Q: What does DFT-r2SCAN give for Zr6Fe2Pt [Immm]?
A: The atomic volume is 19.4 Å3/atom.

Q: What does DFT-r2SCAN give for Mo2NbSi2 [P4/mbm, No. 127]?
A: The atomic volume is 14.8 Å3/atom.

Task: estimate the DFT-PBEsol result for TiMoRe2 [Fm-3m, No. 225].
Answer: atomic volume 14.8 Å3/atom

Task: estimate the r2SCAN+rVV10 result for Sr3PbCl8 [I4/mmm, No. 139].
Answer: atomic volume 28.0 Å3/atom

Task: estimate the r2SCAN+rVV10 result for Fr2GaCl5 [I4mm].
Answer: atomic volume 34.6 Å3/atom

Q: What does r2SCAN+rVV10 give for Ba2LaInS5 [Cmc2_1, No. 36]?
A: The atomic volume is 27.6 Å3/atom.

Q: What does r2SCAN+rVV10 give for AgBi3Se5 [C2/m, No. 12]?
A: The atomic volume is 27.4 Å3/atom.

Q: What does r2SCAN+rVV10 give for LiInNpCl6 [P-31c, No. 163]?
A: The atomic volume is 28.9 Å3/atom.

Q: What does HISS give for ordered Ta0.5Nb0.5N [P31m, No. 157]?
A: The atomic volume is 11.2 Å3/atom.

Q: What does DFT-r2SCAN give for V4CrCo [P4/mmm]?
A: The atomic volume is 12.6 Å3/atom.

Q: What does DFT-r2SCAN give for PtZn7 [Fm-3m] (+0.5% biaxial strain in the (110) plane) (remark: doubtful: the k-mesh, or the interpolation on it, may be too coarse)?
A: The atomic volume is 14.1 Å3/atom.

Q: What does r2SCAN+rVV10 give for CdCoSe2 [P-4m2] (remark: not the ground state)?
A: The atomic volume is 23.5 Å3/atom.

Q: What does DFT-r2SCAN give for K4Na2SbBi [P-6m2] (-3.6% uniaxial strain along [1-100])?
A: The atomic volume is 37.7 Å3/atom.

Q: What does r2SCAN+rVV10 give for LiCuIn2Te4 [I-4, No. 82]?
A: The atomic volume is 31.1 Å3/atom.

Q: What does DFT-HSE06 give for zinc telluride [P4_2/mnm, No. 136]?
A: The atomic volume is 30.5 Å3/atom.
In the lab, ZnTe (F-43m) shows a volume of 28.22 Å³/atom (diffraction).

Q: What does DFT-PBEsol give for Ti2IrPtCu2Al2 [P-4m2, No. 115]?
A: The atomic volume is 13.9 Å3/atom.